* PrCuS2(001) (P2_1/c) covered by AgCd2GaS4(100) (Pmn2_1): r2SCAN+rVV10 with HSE06 band edges (remark: 4f levels left out) valence offset (film less substrate) -0.70 eV, conduction offset (film less substrate) -0.53 eV
* C22H18Cl4O4 (C2/m): r2SCAN+rVV10 volume 10 Å³/atom [observed: volume = 10.70 Å³/atom (100 K, diffraction)]
* LaGd3O4Br4 (Amm2): r2SCAN+rVV10 Neel temperature 2.2 K, mean field temperature 11 K, Curie Weiss temperature -18 K, magnon bandwidth 1.0 meV, fastest magnon speed 0.22 km/s
* C13H10BrNO (P2_1): r2SCAN+rVV10 electron effective mass 4.40 m_e